Calculated properties

[GGA-PBEsol] Mg₄SSe₂Te (No. 25), at 2 GPa: calculated E_g = 1.93 eV
[PBEsol-1/2] iron(III) oxychloride (No. 59), on the r2SCAN+U+rVV10 structure: calculated E_g = 1.29 eV; vs observed: band gap = 1.9 eV
[HISS] Ca₄ZnCu₅Al₂ (No. 38): calculated E_g = 0.00 eV
[HSE] Au4Cu3 (I4/mmm): calculated E_g = 0.00 eV
[r²SCAN] PbSnO3 (R-3), +3% uniaxial strain along [1-100]: calculated E_g = 3.36 eV; vs observed: unstrained PbSnO3 (Fd-3m): band gap = 2.8 eV (powder, UV-vis diffuse reflectance)
[HSE] MgZn4Te5 (I-4): calculated E_g = 2.42 eV
[HSE] Cs2V4O9 (P42/m): calculated E_g = 3.80 eV
[HSE] NaAcTe₂ (No. 166), (11-20) surface plane, 9.4 Å film: calculated E_g = 2.45 eV
[HSE] TiICl₃ (No. 11): calculated E_g = 2.79 eV
[HSEsol] MnCo₂Sn (No. 225): calculated E_g = 0.00 eV
[r2SCAN+rVV10] tetragonal plumbous oxide, +3% uniaxial strain along [001]: calculated E_g = 1.55 eV; vs observed: unstrained PbO (α, P4/nmm): band gap = 1.96 eV (direct)
[HISS] Zn₄SSe₂Te (No. 160): calculated E_g = 0.00 eV
[DD-r2SCANH] CsBiS₂ (No. 160): calculated E_g = 2.12 eV; vs observed: CsBiS2 (β, CsSbS2 type, P21/c): band gap = 1.43 eV
[HSE] Ba₃MgSn₂O₉ (No. 164): calculated E_g = 0.00 eV
[HSE] Ti2MnIr2NiAl2 (P-4m2): calculated E_g = 0.00 eV
[HSE] Ge₄Te₉ (No. 29): calculated E_g = 1.12 eV